DFT results

SnAu (space group I4/mmm, No. 139) / optB88-vdW / volume per atom 24.8 A^3/atom [observed: SnAu (P63/mmc): volume = 22.35 Å³/atom (diffraction)]